Calculated properties

anisotropic Eliashberg theory in r2SCAN run on Cu3Tl2In2Ga8 [I4/mmm, tetragonal] finished: r2SCAN superconducting critical temperature from the anisotropic Eliashberg equations = 3.3 K
PET-OMAD-S (machine-learned potential) run on AuSb2 [Pa-3], at 2 GPa (remark: without LO-TO splitting) finished: highest optical phonon frequency at Γ = 167 cm-1
PET-OMAD-S (machine-learned potential) run on ordered Cs0.5Rb0.5H [P4/mmm, tetragonal] finished: transverse sound velocity v_t of the polycrystalline aggregate = 1.582 km s⁻¹, Debye temperature from elastic constants = 171.0 K
r2SCAN+U run on Cs5Na4Ce3F18 [Cm, monoclinic] (remark: the magnetic order is undecided) finished: max. atomic moment = 0.93 μB, magnetisation μ_0M = 0.06 T, energy gain of the FM state over the most stable alternative spin configuration = 0.0 meV per magnetic atom
SevenNet-l3i5 (machine-learned potential) run on TaIrCo2 [P4/mmm, tetragonal] finished: frequency of the lowest Γ-point optical mode (negative values denote imaginary frequencies) = 55.90 cm-1
Boltzmann equation in PET-OMat, on a structure that the potential relaxed and DFT didn't, with Si's mass set to 72.6 run on Ho2Si2O7 [P21/c, monoclinic], temperature: 300, mass of: Si, mass: 72.6 finished: average κ_L at 300 K (MLIP, BTE, one element's mass modified) = 2.55 W/mK, largest eigenvalue of the κ_l tensor at 300 K (Peierls–Boltzmann equation, machine-learned force field, mass of one species rescaled) = 3.19 W/mK, lattice thermal conductivity along the least conductive direction at 300 K (BTE, machine-learned potential, atomic mass of one element changed) = 2.10 W/mK, ratio of κ_ph along the most conductive direction to that along the least conductive at 300 K with one element assigned a different mass (Boltzmann transport, ML force field) = 1.52, directionally averaged lattice thermal conductivity of the isotopically pure crystal at 300 K from the Boltzmann transport equation using a machine-learned interatomic potential, with a modified mass for one element = 2.55 W/mK, average fractional linewidth Γ/ω at T = 300 K from the ML-potential phonon BTE with a fictitious mass for one atomic species = 2.0 %
r²SCAN run on KCdP [P63/mmc, hexagonal] finished: average volume per atom = 27.8 Å^3/atom
PBEsol run on ZnSe, at p = 0.5 GPa finished: a-axis lattice constant = 5.616 Å, density ρ = 5.412 g/cm³, mean nearest-neighbour distance = 2.432 Å, min. Zn–1NN distance = 2.432 Å, d_max from Zn to its first coordination shell = 2.432 Å, volumetric change = -0.720 % [experiment: ZnSe (cubic, F-43m) at ambient pressure: density 5.266 g/cm³ (300 K); ZnSe (zincblende, F-43m) at ambient pressure: a = 5.67 Å (300 K)]
phonons alone in PBEsol, at 300 K run on Sr2Zn2I [P63/mmc] finished: electronic mean free path ℓ at T = 300 K = 8.2 nm
PBEsol run on MgIr4Al3 [P4/mmm, tetragonal] finished: formation energy per atom = -0.83 eV per atom
HSE06 run on Na2SrTiO4 [I-42m] finished: calculated direct gap E_g^dir = 6.05 eV
AM05 run on PtAl [R-3m] finished: average volume per atom = 14.6 Å^3/atom
r²SCAN run on Ti2W4Ni3B6 [Immm, orthorhombic] finished: formation energy per atom = -0.60 eV per atom
PET-MAD-S 1.6 (machine-learned potential) run on TiRuAgAl [I-4m2, tetragonal] (remark: without LO-TO splitting) finished: highest optical phonon frequency at Γ = 311 cm-1
r²SCAN run on InSb [P42/mnm, tetragonal] finished: magnetic moment per atom = 0.00 μ_B/atom
r²SCAN run on LiAc2TaO6 [R-3] finished: magnetic moment per atom = 0.00 μ_B/atom
r2SCAN+rVV10 run on SbBrF2 [Ama2] finished: magnetic moment per atom = 0.00 μ_B/atom
r²SCAN run on Na11Mn8(PO4)P8 [C2, monoclinic] finished: average volume per atom = 18.2 Å^3/atom
HSE06 run on cubic CsSnBr3 [Pm-3m, cubic] finished: calculated bandgap = 0.68 eV
PBEsol+U+V (U and V by linear response) run on MnSO4·H2O [C2, monoclinic] finished: PBEsol+U+V max. site moment = 4.18 μB
isotropic Eliashberg theory in PBEsol run on Sc2OsIr [Fm-3m, cubic] finished: T_c (isotropic Migdal–Eliashberg) = 0.0 K
LDA run on TiFeNiPt [P4/mmm, tetragonal] finished: average volume per atom = 12.2 Å^3/atom
PET-OMAD-S (machine-learned potential) run on LuYO3 [P3m1, trigonal] finished: frequency of the lowest Γ-point optical mode (negative values denote imaginary frequencies) = 92.32 cm-1
r²SCAN run on Na4MgGe2Se6 [C2, monoclinic] finished: density ρ = 3.87 g/cm³, energy relative to competing phases = -9 meV atom⁻¹, cohesive energy = 3.28 eV per atom
r²SCAN run on B1 ScS, biaxial ε_∥ = +1%, (111) plane finished: intrinsic resistivity at 300 K = 38.3 uOhm cm [experiment: unstrained ScS (Fm-3m): resistivity 20 μΩ cm (300 K)]
r²SCAN run on Yb2AsS [R-3m, rhombohedral] finished: density ρ = 8.10 g/cm³, cohesive energy = 4.45 eV per atom, density of states at the Fermi level = 2.18 per eV per atom
r²SCAN run on Ba2N [R-3m, rhombohedral] finished: basal-plane resistivity scaling figure of merit (ρ_0λ) = 27.02 10⁻¹⁶ Ω m², ρλ product along [001] = 216.5 10⁻¹⁶ Ω m²
r2SCAN+rVV10 run on KMgI3 [R-3] finished: magnetic moment per atom = 0.00 μ_B/atom
r2SCAN+rVV10 run on CsTlO [C2/m, monoclinic] finished: magnetic moment per atom = 0.00 μ_B/atom
PET-OMAD-S (machine-learned potential) run on rock-salt TaC, at p = 5 GPa finished: modulus of rigidity (Hill average) = 161.5 GPa, VRH Young's modulus = 416.1 GPa, c11 = 709.1 GPa, c12 = 136.8 GPa, c44 = 108.0 GPa, Poisson's ratio (Voigt–Reuss–Hill average) = 0.288 [experiment: TaC (B1, Fm-3m) at ambient pressure: shear modulus 220 GPa (300 K), C11 595 GPa (single crystal, ultrasonics), C12 150 GPa (single crystal, neutron data), C44 153 GPa (single crystal, ultrasonics); TaC (Fm-3m) at ambient pressure: Poisson's ratio 0.24 (298 K); TaC (face-centered cubic, Fm-3m) at ambient pressure: Young's modulus 537 GPa]
r2SCAN+U run on Ni3MnCl8 [P2/m, monoclinic] finished: energy relative to competing phases = 7 meV atom⁻¹
r²SCAN run on Ca3Ni7Si2 [R-3m, rhombohedral] finished: magnetic moment per atom = 0.00 μ_B/atom